Calculated properties

- CuNiCoO4 (No. 74): r²SCAN+U net spin moment 0.00 μB per atom
- Li2Nb3O3 (No. 139): r2SCAN net spin moment 0.00 μB per atom
- ZnPdO3 (No. 148): r2SCAN net spin moment 0.00 μB per atom
- hexagonal FeGe: r2SCAN net spin moment 0.00 μB per atom [experimental value: FeGe (cubic B20, P213): saturation moment per atom = 0.5 μB]
- La27RuIr17 (No. 1): r2SCAN (remark: the magnetic order is undecided) net spin moment 0.03 μB per atom
- Co4Ni4Pt5 (No. 87): r2SCAN net spin moment 1.02 μB per atom
- Ca4CdO5 (No. 87): r²SCAN+rVV10 net spin moment 0.00 μB per atom
- marcasite FeTe2 (Pnnm): optB86b-vdW net spin moment 0.00 μB per atom
- Ba2CoPdO6 (C2/m): r²SCAN+U net spin moment 0.20 μB per atom
- Sr8Ir4CoCu3 (No. 160): PBEsol net spin moment 0.12 μB per atom
- Sc4RuAl3 (No. 229): r2SCAN net spin moment 0.00 μB per atom
- Zr3C2 (No. 166): r2SCAN net spin moment 0.00 μB per atom